Compound; Symmetry; Case; Functional; Remark; Result; observed
NbTi3N4; Cmmm; on the lattice of HfTi3N4; PBEsol; -; "mean nearest-neighbor separation 2.128 angstrom; mean distance between the niobium site and the 6 closest atoms 2.181 angstrom"; -
SnIn2; Fm-3m; on the lattice of AuIn2; PBE; -; calculated band gap 0.00 eV; -
thallium indium disulfide-II; -; -; r2SCAN, of the electrons alone, at long wavelengths; -; "birefringence magnitude 0.391; optical refractive index 2.981"; TlInS2 (C2/c): refractive index = 2.58 (at 1100 nm, in the basal plane, 300 K, reflection and transmission)
cubic CuAlSi; F4̄3m, cubic; -; LDA; -; volume per atom 14.4 Å^3/atom; -
SrSn4; Cmcm; -; r²SCAN; -; "calculated density 6.44 g/cc; signed distance to the hull of all other phases (positive above) 69 meV atom⁻¹; energy of cohesion 3.26 eV atom⁻¹; N(EF) 0.47 per eV per atom"; -
tetragonal ZrCuSi₂; P4/nmm, tetragonal; -; PBE; -; "calculated density 5.61 g/cc; signed distance to the hull of all other phases (positive above) 17 meV atom⁻¹; energy of cohesion 5.25 eV atom⁻¹; N(EF) 0.40 per eV per atom"; -
tetragonal cesium monoxide (Cs₂O); I422, tetragonal; -; PBE; -; calculated smallest direct band-gap energy Eg,dir 0.82 eV; Cs2O (R-3m): smallest direct gap = 2.2 eV (powder, 4.2 K, optical absorption)
full-Heusler Ru₂CrSi; -; -; r²SCAN; -; volume per atom 12.7 Å^3/atom; -
TiNiGe half-Heusler; -; -; PBE; -; "elastic stiffness c44 93.15 GPa; Voigt-Reuss-Hill Poisson ratio ν_VRH 0.261; polycrystalline longitudinal sound velocity 6.256 km s⁻¹; vt (polycrystal) 3.560 km s⁻¹; elastic Debye temperature θD 476.2 K"; -
orthorhombic NbTiMo₂; Cmmm, orthorhombic; constrained to the NbWMo₂ lattice; LDA; -; calculated band gap 0.00 eV; -
tetragonal Sr₂Fe₂O₅; I4/mmm, tetragonal; -; r2SCAN+U; -; magnetic moment 0.00 μ_B/atom; -
tetragonal AgErS₂; I4₁md, tetragonal; -; r²SCAN; -; enthalpy of formation -1.55 eV atom⁻¹; -
tetragonal Li₃Cu₅Hf₂S₈; I4̄m2, tetragonal; -; PBE; -; "calculated density 4.36 g/cc; signed distance to the hull of all other phases (positive above) 18 meV atom⁻¹; energy of cohesion 4.23 eV atom⁻¹"; -
monoclinic rhodium sesquioxide (Rh₂O₃); C2/m, monoclinic; -; r²SCAN; -; total (electronic + ionic) dielectric constant 14.6; -
orthorhombic rubidium tribromide (RbBr₃); Pnma, orthorhombic; -; r2SCAN+rVV10; -; "calculated density 3.97 g/cc; signed distance to the hull of all other phases (positive above) -47 meV atom⁻¹; energy of cohesion 2.38 eV atom⁻¹"; -
BAl2P2As; I-4m2; -; PBEsol; -; "elastic stiffness c13 68.40 GPa; elastic stiffness c33 183.8 GPa; elastic stiffness c44 60.06 GPa; Voigt-Reuss-Hill Poisson ratio ν_VRH 0.269; HV (empirical estimate) 8.042 GPa; polycrystalline longitudinal sound velocity 7.366 km s⁻¹"; -
wurtzite boron phosphide; -; +2% equibiaxial strain in (0001); PBE+D3; without LO-TO splitting; ω_max(Γ) 796 cm^-1; unstrained BP (zinc blende, F-43m): highest zone-centre phonon = 794 cm⁻¹ (300 K, Raman scattering)
hexagonal W₂TaC₃; P6̄m2, hexagonal; -; PBEsol; -; "lowest ω_opt(Γ) (< 0 if imaginary) 127.2 cm^-1; ρab (phonon-limited, 300 K) 17.92 micro-ohm cm; 300 K lattice-scattering resistivity along c 73.35 micro-ohm cm; electron-phonon interaction constant lambda 0.375; electron mean free path at 300 K 6.433 nm"; -
monoclinic PtAuSe₃; P2/m, monoclinic; -; r2SCAN+rVV10; the crystal is unstable; exothermicity of the O₂ uptake reaction 2.30 eV per molecule; -
monoclinic TaSn₂S₅Se; Cm, monoclinic; nanosheet, 2L; r2SCAN+rVV10; -; cleaving energy 0.28 J m⁻²; -
cubic lithium gallium nitride (Li₃GaN₂); Ia3̄, cubic; -; r²SCAN; -; "calculated density 3.61 g/cc; signed distance to the hull of all other phases (positive above) -149 meV atom⁻¹; energy of cohesion 3.52 eV atom⁻¹"; density = 3.35 g/cm³ (powder)
InGaO₃ II; -; +0.8% strain applied along the [0001] axis; PBEsol; -; "lowest ω_opt(Γ) (< 0 if imaginary) 81.69 cm^-1; orientation-averaged phonon thermal conductivity at 300 K 21.41 W/m·K; phonon thermal conductivity κph in the plane normal to c at 300 K 22.56 W/m·K; c-axis component of the lattice thermal conductivity tensor at 300 K 19.09 W/m·K; average lattice thermal conductivity of the isotopically pure crystal at 300 K 21.50 W/m·K"; -
cubic strontium fluoride; -; -1.6% equibiaxial strain in (001); LDA; -; lowest ω_opt(Γ) (< 0 if imaginary) 255.7 cm^-1; -
cubic Fe₂VAl; Fm3̄m, cubic; -; r²SCAN; -; calculated band gap 0.17 eV; -
LaFe3CoB4; Pc; -; r²SCAN; -; "largest atom-resolved magnetic moment 1.77 μ_B; magnetic polarization J 0.00 T; magnitude of the spin polarization at the Fermi level 0.0 %"; -
cubic yttrium arsenide (YAs); Fm3̄m, cubic; constrained to the ScAs lattice; PBEsol; -; "electronic density of states near the Fermi level (within about 0.2 eV) 0.130 states/eV per atom; unscreened plasma energy averaged over polarisation directions 3.268 eV; ρ0λ averaged over transport directions 37.27 10⁻¹⁶ Ω m²"; -
monoclinic K₄P₂S₆; C2/m, monoclinic; -; r²SCAN; -; "slope of wavenumber versus pressure for the highest mode at the Brillouin zone centre 8.58 cm⁻¹ per GPa; Gruneisen parameter of the highest-frequency Gamma-point phonon 0.26; pressure-induced shift rate of the highest-frequency Raman peak 8.16 cm⁻¹ per GPa; smallest zone-centre mode Grüneisen parameter γi (ω > 50 cm⁻¹) 0.10; bulk modulus K under hydrostatic loading 17 GPa; ω_max(Γ) without LO-TO splitting 570 cm^-1"; -
triclinic Na₃Sn₂Cl₇; P1, triclinic; -; HSE06; -; calculated smallest direct band-gap energy Eg,dir 4.09 eV; -
NaLiGaH2; I4mm; Zn substituting for Ga, 1 in 5; rSCAN; -; electronic density of states near the Fermi level (within about 0.4 eV) 0.105 states/eV per atom; -
cubic Cs₂NaMoF₆; Fm3̄m, cubic; -; r²SCAN; -; "calculated density 4.81 g/cc; signed distance to the hull of all other phases (positive above) -51 meV atom⁻¹; energy of cohesion 4.28 eV atom⁻¹"; -
monoclinic NbSnS₄; P2/m, monoclinic; nanosheet, layer count 1; optB88-vdW; -; work function Φ 6.18 eV; -
orthorhombic PbYCuSe₃; Cmcm, orthorhombic; -; r²SCAN; -; magnetic moment 0.00 μ_B/atom; -